First-principles data

HfTi2Ge (Cmcm)
functional: DFT (r2SCAN)
atomic volume: 17.7 Å3/atom

Ti2Ni4Pd5Al intermetallic (P4/mmm)
functional: DFT (r2SCAN)
atomic volume: 13.2 Å3/atom

CsLaPbF6 (cesium lanthanum lead fluoride) (P3), P3-ordered, unlike-pair fraction 60%
functional: DFT (PBEsol)
atomic volume: 16.7 Å3/atom

Ta2CoRu5 (I4/mmm), at 3 GPa
functional: MACE-MPA-0 (machine-learned potential)
atomic volume: 14.4 Å3/atom

Y2IrSi (Amm2), +1% uniaxial strain along [001]
functional: hybrid DFT (HSE06)
atomic volume: 22.0 Å3/atom

La2Cu2O5 (lanthanum copper oxide) (Pbam)
functional: DFT (r2SCAN)
atomic volume: 12.4 Å3/atom
experimental value: volume = 12.52 Å³/atom (296 K, diffraction)

PbCoMnF6 (lead cobalt manganese fluoride) (R3)
functional: hybrid DFT (HSE06)
atomic volume: 15.4 Å3/atom

Sc2IrCoGa4 intermetallic (Amm2), -2% (001) biaxial strain
functional: SevenNet-0 (machine-learned potential)
atomic volume: 16.1 Å3/atom